{"compound": "Fe4GeO8", "space_group": "R3m", "method": "r2SCAN+U", "calculated band gap [eV]": 2.50}
{"compound": "Au3PSe4", "space_group": "I-42m", "method": "PBEsol", "calculated band gap [eV]": 0.00}
{"compound": "KGeP", "space_group": "R3m", "method": "DD-r2SCANH", "calculated band gap [eV]": 1.62}
{"compound": "Na6SbF12", "space_group": "R-3", "method": "HSE06", "calculated band gap [eV]": 0.00}
{"compound": "CeTi14Sn4TcO40", "space_group": "P1", "method": "HSE06", "calculated band gap [eV]": 2.75}
{"compound": "Ba3Sn2O7", "space_group": "Cmmm", "system": "(001) biaxial strain, ε = -1%", "method": "optB88-vdW", "calculated band gap [eV]": 1.96}
{"compound": "RbCrH2F6", "space_group": "C2/c", "method": "r2SCAN+U+rVV10", "calculated band gap [eV]": 3.58}
{"compound": "Ca2HfMnC2N2", "space_group": "P63/mmc", "method": "r2SCAN", "calculated band gap [eV]": 0.00}
{"compound": "Sc5Pd4Al(110)", "space_group": "P4/mmm", "system": "7.0 Å thin film", "method": "HSE06", "calculated band gap [eV]": 0.00}
{"compound": "Ca4Zn4S5Se3", "space_group": "P3m1", "method": "HSE06", "calculated band gap [eV]": 2.34}
{"compound": "PbTe0.629S0.371", "space_group": "Fm-3m", "system": "statistically disordered mixed crystal", "method": "HSE06", "calculated band gap [eV]": 1.05}
{"compound": "Rb2KCdF6", "space_group": "P21/c", "method": "r2SCAN", "calculated band gap [eV]": 0.00}
{"compound": "CoGeS3", "space_group": "Cc", "method": "HSE06", "calculated band gap [eV]": 2.34}
{"compound": "La3Rh4Ga2(010)", "space_group": "C2/m", "system": "8.4 Å thin film", "method": "HSE06", "calculated band gap [eV]": 0.00}
{"compound": "C5H16CdCl2O9P2", "space_group": "P-1", "method": "HSE06", "calculated band gap [eV]": 6.17}
{"compound": "AgCrSe2", "space_group": "R3m", "method": "HSE06", "calculated band gap [eV]": 1.25, "measured": "band gap = 0.5 eV (ordered layered phase, single crystal, optical conductivity from reflectivity)"}
{"compound": "Pb2Sn2HgS5", "space_group": "Cm", "method": "HSE06", "calculated band gap [eV]": 1.03}
{"compound": "Gd2BiO2", "space_group": "I4/mmm", "method": "r2SCAN", "calculated band gap [eV]": 0.00}
{"compound": "KGdCuS3", "space_group": "Cmcm", "method": "HSE06", "calculated band gap [eV]": 0.49}
{"compound": "Ba3ZrTi2O9", "space_group": "Amm2", "system": "(001) biaxial strain, ε = -0.5%", "method": "HSE06", "calculated band gap [eV]": 3.59}
{"compound": "Ga3AlSb4", "space_group": "Amm2", "system": "+2.4% [001] uniaxial strain, lateral dimensions fixed", "method": "HSEsol", "calculated band gap [eV]": 0.81}
{"compound": "NaLiTe", "space_group": "Pnma", "method": "HISS", "calculated band gap [eV]": 3.60}
{"compound": "Ag2PuS3", "space_group": "Immm", "method": "HSE06", "calculated band gap [eV]": 0.00}
{"compound": "Ca2ReN3", "space_group": "C2/c", "method": "r2SCAN", "calculated band gap [eV]": 0.00}
{"compound": "Cr47C48Sb", "space_group": "P-62m", "method": "r2SCAN", "calculated band gap [eV]": 0.00}
{"compound": "Ta6CN5", "space_group": "P-6m2", "method": "optB88-vdW", "calculated band gap [eV]": 0.00}
{"compound": "ZrNbMoN3", "space_group": "P-3m1", "method": "PBEsol", "calculated band gap [eV]": 0.00}
{"compound": "MgTe", "space_group": "Fm-3m", "method": "SOGGA11-X", "calculated band gap [eV]": 2.55, "measured": "MgTe (phase not stated): band gap = 3.49 eV"}
{"compound": "K4Ce3PuS8", "space_group": "R-3m", "method": "HSE06", "calculated band gap [eV]": 2.55}
{"compound": "M-GdNbO4(110)", "system": "14.4 Å thin film", "method": "HSEsol", "calculated band gap [eV]": 4.94, "measured": "bulk GdNbO4 (monoclinic fergusonite, C2/c): band gap = 4.93 eV (powder, UV-vis diffuse reflectance)"}
{"compound": "C4H14N2O10Te2V2", "space_group": "P21/c", "method": "HSE06", "calculated band gap [eV]": 4.30}
{"compound": "Al5AsSb4", "space_group": "R3m", "system": "+3% uniaxial strain parallel to [1-100]", "method": "DD-r2SCANH+SOC", "calculated band gap [eV]": 0.92}